Calculated properties

| compound | symmetry | system | method | result | measured |
|---|---|---|---|---|---|
| KGeSiH | Pmn21, orthorhombic | - | r2SCAN | formation enthalpy -0.2 eV per atom | - |
| Ti2N2S | P63/mmc, hexagonal | - | HSE06 | calculated energy band gap 0.3 eV | - |
| B2 ScPt | Pm-3m, cubic | - | PBEsol | volume 17 A^3/atom | volume = 17.48 Å³/atom (diffraction) |
| CaCu5 | P6/mmm, hexagonal | - | LDA | min. optical phonon freq. at Γ (imag. as negative) 103.7 cm-1 | - |
| Li3LuBi2S6 | P-3m1, trigonal | - | r²SCAN+D4 | volume 20 A^3/atom | - |
| 3R-tungsten(IV) sulfide | R3m, rhombohedral | free-standing 2D crystal, 1 layer | SevenNet-0+D3(BJ) (machine-learned potential) | cleavage energy 0.5 J m-2 | - |
| caesium aluminate | Fd-3m, cubic | - | PBE | volume 17 A^3/atom | volume = 16.60 Å³/atom (diffraction) |
| ScInSe3 | P3m1, trigonal | free-standing 2D crystal, 1 layer | PET-OMat-S+D3(BJ) (machine-learned potential) | cleavage energy 0.4 J m-2 | - |